First-principles data

| Compound | Symmetry | Theory | Volume per atom [Å3/atom] | experimental value |
|---|---|---|---|---|
| orthorhombic C5H7ClN2NiO4 | Pna21, #33 | r²SCAN+rVV10 | 10.5 | volume = 11.03 Å³/atom (293 K, diffraction) |
| Mg3GaC | Pm-3m | SevenNet-l3i5 (machine-learned potential) | 17.2 | - |